Simulation summary

When ScPd₂Cu in P4/mmm, #123 is calculated with GGA-PBEsol, the lowest optical phonon at the zone centre (negative if imaginary) is 144.0 cm⁻¹, the mean linear thermal expansion coefficient at 300 K is 11.62 10⁻⁶/K, the mean Grüneisen parameter at 300 K is 2.039, the heat capacity at constant pressure at 300 K is 96.96 J/(mol K) and the entropy at 298.15 K is 131.36 J/(mol K).

When La₂MnGe₄ in Amm2, #38 is calculated with r²SCAN, the energy above hull is 48 meV/atom, the cohesive energy is 4.48 eV/atom, the states at Fermi level is 0.37 per eV per atom, the unenhanced Sommerfeld coefficient is 6.09 mJ/(mol K²) and the density is 6.45 g/cm³.

We ran r²SCAN on NaCa₂RuO₆ in P2₁/c, #14 and found that its energy above hull is 57 meV/atom, its cohesive energy is 4.86 eV/atom, its states at Fermi level is 0.33 per eV per atom, its unenhanced Sommerfeld coefficient is 7.7 mJ/(mol K²) and its density is 4.07 g/cm³.

We ran r²SCAN+rVV10, harmonic on RuTeS in P213 and found that its ratio of the lowest phonon gap's upper edge to its lower (1 if there is no gap) by r2SCAN is 1.09, its zero-point energy by r2SCAN is 42.2 meV per atom and its vibrational entropy at 298 K by r2SCAN is 77.7 J/(mol K).

We ran r²SCAN on La2Pd3 in Cmce and found that its energy above hull is 72 meV/atom, its cohesive energy is 4.83 eV/atom, its states at Fermi level is 0.61 per eV per atom, its unenhanced Sommerfeld coefficient is 7.15 mJ/(mol K²) and its density is 8.74 g/cm³.

We ran r²SCAN on Co₇Pd in P6̄m2, #187 and found that its energy above hull is 60 meV/atom, its cohesive energy is 4.59 eV/atom, its states at Fermi level is 0.84 per eV per atom, its unenhanced Sommerfeld coefficient is 15.76 mJ/(mol K²) and its density is 9.54 g/cm³.

We ran PBEsol+DMFT on NbTaGa in P6₃/mmc, #194 and found that its electronic heat capacity coefficient γ is 6.516 mJ/(mol K²).

When CaVS₃ in Cmc2₁, #36 is calculated with PBEsol+DMFT, the electronic heat capacity coefficient γ is 19.900 mJ/(mol K²).

We ran r²SCAN on Hf₂Ta₂Rh in I4/mmm, #139 and found that its energy above hull is 18 meV/atom, its cohesive energy is 7.19 eV/atom, its states at Fermi level is 0.93 per eV per atom, its unenhanced Sommerfeld coefficient is 10.95 mJ/(mol K²), its density is 14.91 g/cm³ and its formation energy with spin-orbit coupling is -0.374 eV/atom.

When potassium silver trifluoride (KAgF₃) in Pnma, #62 is calculated with r²SCAN, the isochoric heat capacity (50 K) is 37.5 J/(mol K), the isochoric heat capacity (100 K) is 75.5 J/(mol K), the isochoric heat capacity (200 K) is 105.0 J/(mol K), the isochoric heat capacity (298 K) is 114.5 J/(mol K), the isochoric heat capacity (600 K) is 122.0 J/(mol K) and the isochoric heat capacity (1000 K) is 123.5 J/(mol K).

We ran r²SCAN on La₄SiO₈ in Pnma, #62 and found that its isochoric heat capacity (50 K) is 51 J/(mol K), its isochoric heat capacity (100 K) is 124 J/(mol K), its isochoric heat capacity (200 K) is 213 J/(mol K), its isochoric heat capacity (298 K) is 256 J/(mol K), its isochoric heat capacity (600 K) is 303 J/(mol K) and its isochoric heat capacity (1000 K) is 316 J/(mol K).

We ran PBEsol+DMFT on the (0 1 0) facet of Mo₂Co₃Si₄ in Imm2, #44 (film thickness 11.6 Å) and found that its electronic heat capacity coefficient γ is 9.036 mJ/(mol K²).

When AlGa₃N₄ in Cm, #8 is calculated with r²SCAN, the mean linear thermal expansion coefficient at 300 K is 3.237 10⁻⁶/K, the mean Grüneisen parameter at 300 K is 0.777, the heat capacity at constant pressure at 300 K is 135.36 J/(mol K) and the entropy at 298.15 K is 115.84 J/(mol K).

We ran r²SCAN on Mn2PuSe4 in Cmcm and found that its energy above hull is 34 meV/atom, its cohesive energy is 4.05 eV/atom, its states at Fermi level is 0.47 per eV per atom, its unenhanced Sommerfeld coefficient is 7.77 mJ/(mol K²), its density is 7.09 g/cm³ and its formation energy with spin-orbit coupling is -1.208 eV/atom.

We ran a learned potential, harmonic, on a structure that the potential relaxed and DFT didn't on IrB in P-6m2 and found that its ratio of the lowest phonon gap's upper edge to its lower (1 if there is no gap) by a learned potential is 1.66, its zero-point energy by a learned potential is 61.6 meV per atom and its vibrational entropy at 298 K by a learned potential is 45.6 J/(mol K).

We ran PBEsol+DMFT on MoCo₈ in I4/mmm, #139 and found that its electronic heat capacity coefficient γ is 71.667 mJ/(mol K²).

We ran r²SCAN on BaSrTi₂N₄ in P4mm, #99 and found that its vibrational entropy (50 K) is 13.6 J/(mol K), its vibrational entropy (100 K) is 48.8 J/(mol K), its vibrational entropy (200 K) is 116.8 J/(mol K), its vibrational entropy (298 K) is 173.6 J/(mol K), its vibrational entropy (600 K) is 295.2 J/(mol K) and its vibrational entropy (1000 K) is 392.8 J/(mol K).

When Ta₃TiC₄ in Pmmm, #47 is calculated with PBEsol+DMFT, the electronic heat capacity coefficient γ is 6.824 mJ/(mol K²).

When Hf₃Ni₄Bi₂Sb₂ in I4̄2m, #121 is calculated with r²SCAN, the vibrational entropy (50 K) is 41 J/(mol K), the vibrational entropy (100 K) is 133 J/(mol K), the vibrational entropy (200 K) is 285 J/(mol K), the vibrational entropy (298 K) is 386 J/(mol K), the vibrational entropy (600 K) is 573 J/(mol K) and the vibrational entropy (1000 K) is 712 J/(mol K).

When HfZrAl in P63/mmc is calculated with r²SCAN, the energy above hull is 46 meV/atom, the cohesive energy is 5.56 eV/atom, the states at Fermi level is 0.86 per eV per atom, the unenhanced Sommerfeld coefficient is 6.06 mJ/(mol K²), the density is 8.15 g/cm³ and the formation energy with spin-orbit coupling is -0.344 eV/atom.

We ran GGA-PBEsol on Ba₄SSe₃ in P4/mmm, #123 and found that its heat capacity at constant pressure at 300 K is 198.64 J/(mol K), its entropy at 298.15 K is 354.00 J/(mol K) and its long-wavelength refractive index (mean over directions) is 2.320.

When WC-type molybdenum monophosphide (MoP) (biaxial ε∥ = +0.5%, (0001) plane) is calculated with PBEsol+DMFT, the electronic heat capacity coefficient γ is 2.076 mJ/(mol K²). As measured, MoP (P-6m2) has a Sommerfeld coefficient of 2.38 mJ/(mol K²) (from the heat capacity, on a single crystal).

We ran r²SCAN on Y2AlGe2 in P4/mbm and found that its energy above hull is 24 meV/atom, its cohesive energy is 4.72 eV/atom, its states at Fermi level is 0.38 per eV per atom, its unenhanced Sommerfeld coefficient is 4.55 mJ/(mol K²) and its density is 5.51 g/cm³.

When Ba₂Pt₃AuZn₄ in P4̄m2, #115 is calculated with r²SCAN, the energy above hull is 40 meV/atom, the cohesive energy is 3.71 eV/atom, the states at Fermi level is 0.32 per eV per atom, the unenhanced Sommerfeld coefficient is 7.4 mJ/(mol K²), the density is 10.33 g/cm³ and the formation energy with spin-orbit coupling is -0.634 eV/atom.

When Y₆ZnAl₅ in Cmmm, #65 is calculated with r²SCAN, the energy above hull is 23 meV/atom, the cohesive energy is 4.12 eV/atom, the states at Fermi level is 0.35 per eV per atom, the unenhanced Sommerfeld coefficient is 10.0 mJ/(mol K²) and the density is 4.36 g/cm³.

We ran PBEsol+DMFT on Nb₂AlMo in Fm3̄m, #225 and found that its electronic heat capacity coefficient γ is 13.032 mJ/(mol K²).

We ran r²SCAN on Sr₃CaGa in P4₂/mnm, #136 and found that its energy above hull is 44 meV/atom, its cohesive energy is 2.24 eV/atom, its states at Fermi level is 0.81 per eV per atom, its unenhanced Sommerfeld coefficient is 9.60 mJ/(mol K²) and its density is 2.86 g/cm³.

We ran r²SCAN+rVV10 on a-(TiO₂)₀.₅₄₉(ZrO₂)₀.₃₅₂(La₂O₃)₀.₀₉₉ (remark: a learned potential made the glass) and found that its vibrational entropy at 300 K is 2.27 k_B per atom and its zero-point energy is 69.3 meV/atom.

We ran r²SCAN on YAl₂Sn in P4/mmm, #123 and found that its energy above hull is 94 meV/atom, its cohesive energy is 4.02 eV/atom, its states at Fermi level is 0.48 per eV per atom, its unenhanced Sommerfeld coefficient is 4.52 mJ/(mol K²), its density is 5.09 g/cm³ and its formation energy with spin-orbit coupling is -0.379 eV/atom.

We ran r²SCAN on Na₃Ce₂CdS₆ in C2/m, #12 and found that its energy above hull is 12 meV/atom, its cohesive energy is 4.22 eV/atom, its states at Fermi level is 0.89 per eV per atom, its unenhanced Sommerfeld coefficient is 25.1 mJ/(mol K²) and its density is 3.89 g/cm³.

When Sc6Ni5Zn in Cmmm is calculated with r²SCAN, the energy above hull is 12 meV/atom, the cohesive energy is 4.52 eV/atom, the states at Fermi level is 0.65 per eV per atom, the unenhanced Sommerfeld coefficient is 18.5 mJ/(mol K²) and the density is 5.43 g/cm³.

We ran r²SCAN on Cr₆FeRh₅ in Immm, #71 and found that its cohesive energy is 4.49 eV/atom, its states at Fermi level is 0.94 per eV per atom, its unenhanced Sommerfeld coefficient is 26.5 mJ/(mol K²) and its density is 9.01 g/cm³.